Calculated properties

| Crystal | Symmetry | System | experimental value | Functional | Remark | Result |
|---|---|---|---|---|---|---|
| C16H12CdN6S4 | P21/c | - | - | r²SCAN+rVV10 | - | hole mass (at 2° from a) 2.0 m_e; hole mass (at 2° from the normal to the ab plane) 2.8 m_e; hole mass (along b) 3.6 m_e |
| InGa3Te2Se2 | Cm | sheet, 1 layer | - | r²SCAN+D3(BJ) | doubtful | surface ionization energy 5.47 eV |
| La2CoN3 | Immm | - | - | r²SCAN | - | volume 14.8 Å³ per atom |
| film of monoclinic Pd7Se2 (001) on delafossite PtCoO2 (0001), fit 4 | - | - | - | r²SCAN+rVV10 | - | work of separation 3.85 J/m²; shortest distance across 2.36 Å; contact potential -0.348 eV |
| NdAuAs2 | Pnma | - | - | r²SCAN | - | resistivity times mean free path along worst axis 268 ×10⁻¹⁶ Ω m² |
| BiFe(BO3)2 | R-3 | - | - | r²SCAN+U | - | shear modulus 68 GPa; Young's modulus 178 GPa |
| Th3MoN6 | Cmc2_1 | - | - | r²SCAN | - | computed band gap 2.47 eV |
| CsK2NpCl6 | P2_1/c | - | - | r²SCAN+U | - | energy of formation -2.32 eV per atom |
| Bi2S6O21 | P-1 | H_{i}, in the growth that favours it most | - | r²SCAN with HSE06 band edges | - | formation energy with Fermi level in mid gap 0.69 eV |
| CaIrGa2Al2 | Pmma | - | - | r²SCAN | - | energy of formation -0.63 eV per atom |
| Sr2IrCuAl4 | Amm2 | - | - | r²SCAN | - | computed band gap with spin-orbit coupling 0.00 eV |
| rhombohedral barium titanium oxide | - | -0.8% biaxial strain in the (11-20) plane | unstrained BaTiO3 (R3m): volume = 12.84 Å³/atom (diffraction) | PBEsol | - | volume 12.5 Å³ per atom |
| amorphous Si55Al27B11Ti7 oxide | - | - | - | r²SCAN+rVV10 | a learned potential made the glass; the cells have voids; this method failed its lab check; its conductivities tend to be low | Allen-Feldman thermal conductivity (600 K) 1.08 W/(m K) |
| CrRh5 | P4/mmm | +2.4% uniaxial strain along [100], other dimensions held | - | r²SCAN | - | density of states within about 0.2 eV of the Fermi level 1.139 states/eV per atom; energy relative to the unstrained cell 11.36 meV/atom; uniaxial stress, positive in tension 11.35 GPa |
| BaSi7P10 | P1 | holes | - | r²SCAN + SOC | The undoped crystal's own electrons and holes change the coefficient by 10 μV/K or more up to 10¹⁸ per cm³ at 900 K, and the second set's often at heavier doping and lower temperature too. Those values hang on the gap, and on giving electrons and holes the same relaxation time. r2SCAN usually makes a gap too narrow. HSE06 gives these bands a gap of 1.38 eV | Seebeck coefficient at 900 K (doping 1e+18 per cm³) 194 μV/K; Seebeck coefficient at 900 K (doping 1e+19 per cm³) 500 μV/K; Seebeck coefficient at 900 K (doping 1e+20 per cm³) 312 μV/K; Seebeck coefficient at 900 K (doping 1e+21 per cm³) 116 μV/K |
| Ca3Ag2Zn9 | Immm | - | - | r²SCAN | - | states at the Fermi level per eV per atom of its element (Ca 3d) 0.56; states at the Fermi level per eV per atom of its element (Ag 4d) 0.040; states at the Fermi level per eV per atom of its element (Zn 3d) 0.006 |
| K2Na4Be2O5 | P4_2/mnm | Na_{K}, in the growth that favours it most | - | r²SCAN with HSE06 band edges | Its formation energy is below zero at every Fermi level, so either the crystal takes up this defect in bulk, or a competing phase that would limit it isn't listed | formation energy with Fermi level at valence band top (charge 0) -0.16 eV |
| Pd8Al | I4/mmm | - | - | PBEsol | - | lowest optical phonon at the zone centre (negative if imaginary) 111.9 cm⁻¹ |
| Cs3Fe2Cl9 | P63/mmc | - | - | r²SCAN+U+rVV10 | - | bulk over shear modulus 1.78; longitudinal sound speed 2.91 km/s; transverse sound speed 1.65 km/s; mean sound speed 1.83 km/s; Debye temperature 179 K; minimum lattice thermal conductivity 0.37 W/(m K) |
| Sr2NiZn2P3 | P6_3/mmc | - | - | r²SCAN | - | nearest neighbours (Ni–P) 2.32 Å; nearest neighbours (Zn–P) 2.42 Å; nearest neighbours (Sr–P) 3.05 Å |
| La2Cr2B3 | C2/m | - | - | r²SCAN | - | net moment 0.00 μB per atom |
| Ba2SnSe3F2 | Pnma | temperature: 300, mass of: Ba, mass: 300.0 | - | Boltzmann equation in r²SCAN, with Ba's mass set to 300 | - | mean lattice thermal conductivity at 300 K by the Boltzmann equation in r2SCAN, with one element's mass changed 1.32 W/(m K); lattice thermal conductivity in its best direction at 300 K by the Boltzmann equation in r2SCAN, with one element's mass changed 1.57 W/(m K); lattice thermal conductivity in its worst direction at 300 K by the Boltzmann equation in r2SCAN, with one element's mass changed 1.19 W/(m K); ratio of the best direction's lattice thermal conductivity to the worst's at 300 K by the Boltzmann equation in r2SCAN, with one element's mass changed 1.31; mean lattice thermal conductivity with one isotope of each element at 300 K by the Boltzmann equation in r2SCAN, with one element's mass changed 1.34 W/(m K); mean width of the phonons, as a share of their frequency, at 300 K by the Boltzmann equation in r2SCAN, with one element's mass changed 2.36 % |
| Li4Nb2O5 | Cmmm | (110) slab | - | r²SCAN | - | surface energy 0.63 J/m² |
| Sc3Hf3MnSb2 | P-62m | - | - | r²SCAN + SOC | - | orbital moments (spins along c, Hf) -0.002 μB; orbital moments (spins along a, Hf) -0.002 μB |